## monoclinic Zn(IO3)(OH) in Cc
r2SCAN+rVV10 and r2SCAN results
frequency of the most intense Raman mode: 801 cm⁻¹
percent of the area under the Raman spectrum due to the strongest band: 23
Raman efficiency dS/dΩ of the most intense line: 380 ×10⁻⁹ per cm per sr
total Raman efficiency S_tot: 1700 ×10⁻⁹ per cm per sr
⟨ε∞⟩: 3.34

## BeSnN2 in I-42d
r2SCAN results
frequency of the most intense Raman mode: 601 cm⁻¹
percent of the area under the Raman spectrum due to the strongest band: 69
Raman efficiency dS/dΩ of the most intense line: 2600 ×10⁻⁹ per cm per sr
total Raman efficiency S_tot: 3800 ×10⁻⁹ per cm per sr
⟨ε∞⟩: 6.12

## hexagonal yttrium disilicide
r2SCAN results
frequency of the most intense Raman mode: 416 cm⁻¹

## delafossite cuprous aluminate in R-3m
r2SCAN results
frequency of the most intense Raman mode: 773 cm⁻¹
percent of the area under the Raman spectrum due to the strongest band: 82
Raman efficiency dS/dΩ of the most intense line: 130 ×10⁻⁹ per cm per sr
total Raman efficiency S_tot: 160 ×10⁻⁹ per cm per sr
⟨ε∞⟩: 5.25
measured: electronic permittivity 5.1 (single crystal, in the basal plane, fit to refractive-index dispersion from interference fringes)

## cubic ordered Mg0.75Hg0.25S in P-43m
r2SCAN results
frequency of the most intense Raman mode: 56 cm⁻¹
percent of the area under the Raman spectrum due to the strongest band: 65
Raman efficiency dS/dΩ of the most intense line: 1100 ×10⁻⁹ per cm per sr
total Raman efficiency S_tot: 1600 ×10⁻⁹ per cm per sr
⟨ε∞⟩: 4.62

## zinc telluride
r2SCAN+rVV10 and r2SCAN results
frequency of the most intense Raman mode: 181 cm⁻¹
percent of the area under the Raman spectrum due to the strongest band: 100
⟨ε∞⟩: 7.82
measured: electronic permittivity 7.4

## tetragonal AgZnPS4 in I-4
r2SCAN results
frequency of the most intense Raman mode: 53 cm⁻¹
percent of the area under the Raman spectrum due to the strongest band: 27
Raman efficiency dS/dΩ of the most intense line: 750 ×10⁻⁹ per cm per sr
total Raman efficiency S_tot: 2700 ×10⁻⁹ per cm per sr
⟨ε∞⟩: 5.39

## tetragonal Ag2InBSe4 in I-4
r2SCAN results
frequency of the most intense Raman mode: 172 cm⁻¹
percent of the area under the Raman spectrum due to the strongest band: 40
Raman efficiency dS/dΩ of the most intense line: 6300 ×10⁻⁹ per cm per sr
total Raman efficiency S_tot: 16000 ×10⁻⁹ per cm per sr
⟨ε∞⟩: 8.19

## orthorhombic TlCuZrS3 in Cmcm
r2SCAN results
frequency of the most intense Raman mode: 318 cm⁻¹
percent of the area under the Raman spectrum due to the strongest band: 24
Raman efficiency dS/dΩ of the most intense line: 1700 ×10⁻⁹ per cm per sr
total Raman efficiency S_tot: 6800 ×10⁻⁹ per cm per sr
⟨ε∞⟩: 9.35

## ZnGa2TeS3 in P1
r2SCAN results
frequency of the most intense Raman mode: 194 cm⁻¹
percent of the area under the Raman spectrum due to the strongest band: 36
Raman efficiency dS/dΩ of the most intense line: 1700 ×10⁻⁹ per cm per sr
total Raman efficiency S_tot: 4600 ×10⁻⁹ per cm per sr
⟨ε∞⟩: 6.35

## rhombohedral Ag2HfTeO6 in R3
r2SCAN results
frequency of the most intense Raman mode: 626 cm⁻¹
percent of the area under the Raman spectrum due to the strongest band: 52
Raman efficiency dS/dΩ of the most intense line: 1900 ×10⁻⁹ per cm per sr
total Raman efficiency S_tot: 3600 ×10⁻⁹ per cm per sr
⟨ε∞⟩: 4.43

## monoclinic ordered Sr0.25Ca0.75SnO3 in Pm
r2SCAN results
frequency of the most intense Raman mode: 340 cm⁻¹
percent of the area under the Raman spectrum due to the strongest band: 32
Raman efficiency dS/dΩ of the most intense line: 54 ×10⁻⁹ per cm per sr
total Raman efficiency S_tot: 170 ×10⁻⁹ per cm per sr
⟨ε∞⟩: 3.95